Calculated properties

[r²SCAN] MgMnAu2, (110) film, about 9 Å thick, with Cd for the outermost Mg: calculated band-gap energy = 0.0 eV
[r²SCAN+rVV10 with HSE06 band edges] β-mercury sulfide [F-43m], substitutional Cr impurity at the Hg site (remark: further charges may be stable): ε(2+/+) − E_v = 0.25 eV, E_c − ε(2+/+) = 0.14 eV
[r²SCAN] NbTlTeO6 [Ima2]: energy above hull (E_hull) = 0.0 meV atom⁻¹, E_coh = 4.90 eV/atom, crystal density = 6.30 g cm⁻³, DFT+SOC formation energy = -1.773 eV/atom
[r²SCAN shifted to the HSE06 gap] AgP3O9 [C2221]: calculated onset energy in excess of the band gap E_g = 0.04 eV, absorption threshold for vertical transitions at α = 10 μm⁻¹ = 1.68 eV, α at 589 nm (direct transitions only) = 53 per μm, limiting efficiency of a 0.5-micrometre-thick solar cell based on the direct absorption spectrum = 29.6 %
[r²SCAN with HSE06 band edges] cubic diamond (carbon), substitutional Br impurity: full width at half maximum of the emission band at 300 K for hole capture at charge 0 = 0.53 eV
[HSEsol] AlGa2BN4 [P-42m]: calculated min. direct gap = 4.228 eV
[r²SCAN] PZT 80/20 [Cm] (remark: signs depend on the cell's orientation): piezoelectric stress constant (e31) = 2.06 C/m2, piezoelectric stress constant (e32) = -0.25 C/m2, piezoelectric stress constant (e33) = -4.16 C/m2, piezoelectric stress constant (e35) = 1.02 C/m2
[PBEsol] CuSc2Si2 [P4/mbm] (remark: without LO-TO splitting): highest Γ-point phonon frequency = 419 cm^-1
[r²SCAN] Cr3SiTe4 [Cmmm]: atomic volume = 31 Å³/atom
[r²SCAN+rVV10] GaAgTeSe (110) surface [Cc], outermost layer Ag, subsurface Te, from the bulk band edges: surface electron affinity χ = 4.5 eV
[HSE06 with spin-orbit coupling where it matters, at 300 K] Sc4C3 [I-43d]: density of states effective mass for electrons m_de with the HSE06 hybrid functional = 0.96 m0
[r²SCAN] Sr-åkermanite (strontium magnesium disilicate) [P-421m]: atomic volume = 14 Å³/atom [experimental value: volume 13.81 Å³/atom (293 K, diffraction)]
[HSE06] BiLi4Rb2Sb [Pmm2]: calculated min. direct gap = 1.07 eV, calculated E_g^SOC = 0.86 eV, calculated E_g^dir (with SOC) = 0.86 eV
[r²SCAN+rVV10] Ga3Ge2As3H4Cl4 [P3m1]: atomic volume = 21 Å³/atom
[PBEsol] foordite (tin niobate), -3.6% [100] uniaxial strain: lowest optical phonon frequency at Γ (imaginary shown as negative) = 67.15 cm^-1, average high-frequency dielectric constant = 7.039, polarization-averaged long-wavelength refractive index = 2.653
[r²SCAN] Ta2Sc2C3 [C2/m]: total DOS at the Fermi energy calculated with SOC = 0.39 per eV per atom, cohesive energy with SOC = 7.29 eV/atom